Computed values

When BaBiO$_{2}$Cl [Cmcm] is calculated with r2SCAN+rVV10, the calculated minimum direct band gap is 3.72 eV. Measurements on it find a band gap of 3.71 eV (powder, UV-vis diffuse reflectance). When $\mathrm{V_{O}}^{0}$ in CsRbCo$_{2}$O$_{4}$ [I$\bar{4}$] (at the O-rich extreme) is calculated with r2SCAN+U, the E$_{form}$ is 2.20 eV. We ran HSEsol on monoclinic Cu2GeS3 [Cc] and found that its formation energy from the elements is -0.46 eV per atom. When Cu2GeS3 (Cc) is measured, the formation enthalpy is -213.7 kJ/mol (298 K, EMF with Cu4RbCl3I2 solid electrolyte). When MoSiC2 [P-4m2] is calculated with r2SCAN+SOC, the DOS near E$_{F}$ (about ±0.2 eV) is 0.506 states/eV per atom. We ran a calculation of effective masses (r2SCAN on HSE06's structure, without spin-orbit coupling) on Sr2GaGeN [P21/m] and found that its smallest principal effective mass of holes is 0.08 mₑ, its maximum eigenvalue of the hole effective-mass tensor is 2.66 mₑ, its splitting between the top two valence bands at the VBM is 0.66 eV, its closest approach in energy of the next band to the lowest conduction band in the vicinity of the CBM is 0.00 eV, its minimum VB1–VB2 splitting over states near the VBM is 0.51 eV and its larger of mean m$_{e}$* and mean m$_{h}$* at the r²SCAN level is 0.56 mₑ. When Na3Mg2TaO6 [C2/m] is calculated with r2SCAN, the ρ is 5.00 g/cm³, the energy relative to competing phases is 7 meV per atom and the cohesive energy is 5.30 eV per atom. When sodium orthotantalate [P2/c] (temperature: 300) is calculated with Boltzmann equation in r2SCAN, the lattice thermal conductivity (κ$_{xx}$ + κ$_{yy}$ + κ$_{zz}$)/3 at 300 K in r2SCAN is 3.19 W/(m·K). When CaAlNbO$_{5}$ [Cc] is calculated with r2SCAN, the net magnetic moment μ is 0.00 μB/atom. We ran r2SCAN+rVV10 on AlMoCl$_{6}$ [P2/c] and found that its ρ is 3.07 g/cm³, its energy relative to competing phases is 2 meV per atom and its cohesive energy is 3.76 eV per atom. When KTaSeF$_{4}$ [Cmc2$_{1}$] is calculated with r2SCAN+rVV10, the net magnetic moment μ is 0.00 μB/atom. When Cr$_{3}$VSe$_{2}$S$_{4}$ [Imm2] is calculated with r2SCAN, the net magnetic moment μ is 1.10 μB/atom. When Ti$_{2}$Sn [P6$_{3}$/mmc] is calculated with PBEsol (remark: doubtful), the DOS near E$_{F}$ (about ±0.2 eV) is 0.617 states/eV per atom. When NaVTeO6 [R3] is calculated with r2SCAN, the calculated bandgap is 1.44 eV. We ran PBEsol on SrTiSi$_{2}$ [Pmc2$_{1}$] (at 8 GPa) and found that its cell parameter a is 3.637 angstrom, its b-axis length is 5.945 angstrom, its c-axis length is 7.048 angstrom, its ρ is 4.176 g/cm³, its mean nearest-neighbour distance is 2.539 angstrom and its shortest Si nearest-neighbour distance is 2.346 angstrom. When LiFeP [P4/nmm] is calculated with r2SCAN, the ρ is 3.71 g/cm³, the energy relative to competing phases is -35 meV per atom, the cohesive energy is 3.81 eV per atom and the Fermi-level density of states is 0.11 per eV per atom. When VTcBr6 [R3] is calculated with r2SCAN+rVV10, the average volume per atom is 26.7 Å3/atom.